Simulation summary

* MgAuZn2 (F-43m): r2SCAN net spin moment 0.00 μB per atom
* GaAlTe3 (Cc): HSE06 formation energy -0.49 eV/atom
* AlIn3P4 (P-43m), -3% uniaxial strain along [111], other dimensions held: r2SCAN lowest q = 0 optical phonon frequency ν_opt (minus sign if imaginary) 66.55 1/cm, one-third of the trace of the high-frequency dielectric tensor 8.795, static refractive index n(0) averaged over directions 2.966
* CdZn2Se2Te (P3m1): r2SCAN mass per unit volume 5.503 g/cc, mean NN distance 2.537 Å, lattice constant a 4.194 Å, c-axis length 10.47 Å, mean bond length between the Cd site and its 4 nearest neighbours 2.719 Å
* Na2MgIn (F-43m): r2SCAN L* value 87, CIELAB a* 1, yellowness (b*) 0.00, CIELAB chroma C* 1
* cadmium phosphorus triselenide (R-3), at T = 300 K: r2SCAN+rVV10 median group velocity vg of the heat carriers in the direction of maximum thermal conductivity 1.7 km/s, median lifetime of heat-carrying phonons along the direction of highest thermal conductivity 9.1 ps
* C6H6AgNO4 (P21/c): r2SCAN+rVV10 rigidity modulus 9.9 GPa, modulus of elasticity 26.4 GPa, Poisson's ratio σ 0.33, mass per unit volume 2.58 g/cc, bulk modulus of elasticity 21.7 GPa, universal anisotropic index 5.3
* PrOI(001) (P4/nmm) on a SrCuAs(10-10) (P63/mmc) substrate: r2SCAN+rVV10 W_sep 0.403 J/m^2, minimum atom–atom distance between film and substrate 2.76 Å, potential step due to the interface dipole -0.330 eV
* MgMnF5 (P-1): r2SCAN+U me* (DOS) 3.1 m_e, effective density of states at the conduction band edge at 300 K 1.4e+20 cm⁻³, energy separation to the next conduction band of the same spin 2.61 eV, ΔE from CBM to opposite-spin CBM 0.59 eV, effective hole mass 8.9 m_e, hole density-of-states effective mass 5.7 m_e
* V3B4 (Immm): r2SCAN unscreened free-carrier plasma energy ħω_p 4.96 eV, minimum unscreened ħω_p over polarizations 4.72 eV, energy of the lowest-lying plasmon 10.50 eV, fraction of incident sunlight absorbed by an opaque specimen 43 %, T_vis of a 10 nm film 21 %, width of the energy range where the principal components of Re ε differ in sign 0.00 eV
* C18H22N4O4 (P-1): r2SCAN+rVV10 cell volume per atom 8.6 Å³ per atom [experiment: volume 9.19 Å³/atom (120 K, diffraction)]
* MoMn2Si (C2/m): PBEsol+DMFT maximum PM-phase persistent d-shell moment 0.195 μB, largest instantaneous d-electron local moment 1.876 μB, mass enhancement m*/m 1.317